Calculated properties

compound, symmetry, system, theory, remark, result, experiment
CaZrRhAl, F-43m, -, DFT (PBEsol), -, atomic volume 17.8 Å³ per atom, -
AlCl3 (aluminum trichloride), R-3, at 3 GPa, rVV10, -, min. optical phonon freq. at Γ (imag. as negative) 127.1 cm^-1, -
α-GeSe, Pnma, -, hybrid DFT (HSE06), -, calculated direct band gap 1.30 eV; calculated band gap including spin-orbit coupling 0.90 eV, "smallest direct gap = 1.21 eV (orthorhombic layered, 300 K, photoreflectance), band gap = 1.2 eV (optical)"
C4H7InO5, Cmcm, valence-band holes, HSE06 + spin-orbit coupling, -, "S (300 K, doping 1e+18 cm⁻³) 620 uV/K; S (300 K, doping 1e+19 cm⁻³) 422 uV/K; S (300 K, doping 1e+20 cm⁻³) 230 uV/K; S (300 K, doping 1e+21 cm⁻³) 75 uV/K", -
YPd3Sn2, P63/mmc, -, DFT (r2SCAN), -, 5p orbital population per Sn atom (occupied states) 2.7; normalized first moment of the occupied Sn 5p projected density of states about EF -3.52 eV, -
Eu2BiInO7, Imma, -, DFT (r2SCAN), -, magnetization 0.91 T, -
ordered K1.5Na0.5AuAs, Pm, -, r2SCAN+rVV10 shifted to the HSE06 gap, -, long-wavelength refractive index 2.81; electronic dielectric constant 7.91; real part of the complex refractive index at 589 nm 3.93; Δn (long-wavelength limit) 0.763; birefringence (λ = 589 nm) 2.147; photon energy at which the direct absorption coefficient reaches 1 μm⁻¹ 1.73 eV, -
SrNb6Sn6, P6/mmm, "neutral Sr on the Sn site (Sr_Sn) (site 3 of 3), 26-atom cell", optB88-vdW, -, density of states within about 0.4 eV of the Fermi energy 0.607 states/eV per atom, -
Ca2Al2SiO7 (dicalcium aluminosilicate), P21, -, DFT (r2SCAN), signs depend on the cell's orientation, e34 coefficient 0.15 C/m2; e36 coefficient 0.40 C/m2, -
HfTaSb, I4/mmm, -, DFT (r2SCAN), -, Hf-site Vzz -18.9 ×10²¹ V/m²; asymmetry parameter of the electric field gradient at Hf 0.00; magnitude of e²qQ/h at the Hf site 1539 MHz; maximum hafnium nuclear quadrupole resonance (NQR) frequency 330 MHz; Ta-site Vzz -28.8 ×10²¹ V/m²; asymmetry parameter of the electric field gradient at Ta 0.09, -
CdZn3Se4, P-4m2, -0.75% biaxial strain in the (110) plane, CHGNet 0.3.0 (machine-learned potential), -, min. optical phonon freq. at Γ (imag. as negative) 25.87 cm^-1, -
SmFe2Ga8, Pbam, -, DFT (r2SCAN), -, minimum iron–gallium bond distance d_min 2.33 Å; dNN(Ga–Ga) 2.60 Å; minimum samarium–gallium bond distance d_min 3.07 Å, -